Computed values

[r2SCAN+rVV10] K2Na2BaSb2 in P-6m2, no. 187: net magnetic moment μ = 0.00 μ_B/atom
[PET-OMat-S+D3(BJ) (machine-learned potential)] BiSbS3 in R3m, no. 160, ultrathin sheet, 3-layer: cleavage energy E_cl = 0.32 J m⁻²
[PBE+U] rhombohedral BiFeO3 in R3c, no. 161 (remark: without LO-TO splitting): ω_max(Γ) = 595 cm^-1; vs measured: highest zone-centre phonon 525 cm⁻¹ (rhombohedral R3c, bulk sample, E mode, Raman spectroscopy)
[r2SCAN] Al, -0.75% isotropic strain within the (001) plane: density of states within about 0.2 eV of the Fermi energy = 0.344 states/eV per atom, mean Fermi speed = 15.45 10⁵ m/s, direction-averaged Drude plasma frequency = 12.33 eV, ħω_p,ab = 12.30 eV, Drude ħω_p (c-axis component) = 12.39 eV, direction-averaged ρλ = 5.393 10⁻¹⁶ Ω m²; vs measured: unstrained Al (Fm-3m): plasma energy 14.76 eV (Drude parameter), plasma energy 14.9 eV, plasma energy 14.98 eV, product of resistivity and mean free path 7.6 10⁻¹⁶ Ω m² (single crystal, by Fuchs' model, residual resistivity against thickness)
[r2SCAN] Lu2CuNbO6 in Pnnm, no. 58: volumetric mass density = 7.76 g cm⁻³, cohesive energy = 6.63 eV atom⁻¹
[r2SCAN+U] Li2NiMnO4 in P1, no. 1: atomic volume = 8.5 A^3/atom
[HSE (33% exact exchange) with PBEsol spin-orbit shift] ZnTe:Li (20% CdTe, [Li] = 10^18.9 cm⁻³, growth temperature 950 °C, anion share 1): E_A − E_V = 0.0457 eV
[HSE06] BN in P-6m2, no. 187: calculated VBM–CBM gap = 5.70 eV; vs measured: optical gap 6.04 eV (deep-UV cryogenic micro-photoluminescence of the exciton)